DFT results

Hf2AlB6 [P6/mmm] by r²SCAN, harmonic => lowest zone-centre optical mode frequency calculated with r2SCAN (negative if imaginary) 118 1/cm, highest Γ-point phonon frequency without LO-TO splitting (r2SCAN) 890 1/cm, softest cell-doubling zone-boundary phonon in r2SCAN (imaginary frequencies given as negative) 34 1/cm, r2SCAN imaginary soft-mode frequency (most negative value, 0 if none) 0 1/cm, r²SCAN maximum phonon frequency ω_max 890 1/cm, centre of gravity of the r²SCAN vibrational density of states 487 1/cm
Gd₂Cr₃O₁₂ (gadolinium chromium oxide) [C2/c, #15] by harmonic phonons (r²SCAN, with PBEsol+U's Born charges) => lowest zone-centre optical mode frequency calculated with r2SCAN (negative if imaginary) 57 1/cm, highest Γ-point phonon frequency without LO-TO splitting (r2SCAN) 993 1/cm, softest cell-doubling zone-boundary phonon in r2SCAN (imaginary frequencies given as negative) 38 1/cm, r2SCAN imaginary soft-mode frequency (most negative value, 0 if none) 0 1/cm, r²SCAN maximum phonon frequency ω_max 1009 1/cm, centre of gravity of the r²SCAN vibrational density of states 404 1/cm
crednerite (CuMnO₂) by harmonic phonons (r²SCAN, with PBEsol+U's Born charges) => lowest zone-centre optical mode frequency calculated with r2SCAN (negative if imaginary) 124 1/cm, highest Γ-point phonon frequency without LO-TO splitting (r2SCAN) 683 1/cm, softest cell-doubling zone-boundary phonon in r2SCAN (imaginary frequencies given as negative) 43 1/cm, r2SCAN imaginary soft-mode frequency (most negative value, 0 if none) 0 1/cm, r²SCAN maximum phonon frequency ω_max 719 1/cm, centre of gravity of the r²SCAN vibrational density of states 337 1/cm; vs lab value: highest zone-centre phonon = 679 cm⁻¹ (powder, Raman scattering at room temperature)
Zn₃SiO₅ [P2₁, #4] by r²SCAN, harmonic => lowest zone-centre optical mode frequency calculated with r2SCAN (negative if imaginary) 50 1/cm, highest Γ-point phonon frequency without LO-TO splitting (r2SCAN) 1015 1/cm, softest cell-doubling zone-boundary phonon in r2SCAN (imaginary frequencies given as negative) 28 1/cm, r2SCAN imaginary soft-mode frequency (most negative value, 0 if none) 0 1/cm, r²SCAN maximum phonon frequency ω_max 1016 1/cm, centre of gravity of the r²SCAN vibrational density of states 402 1/cm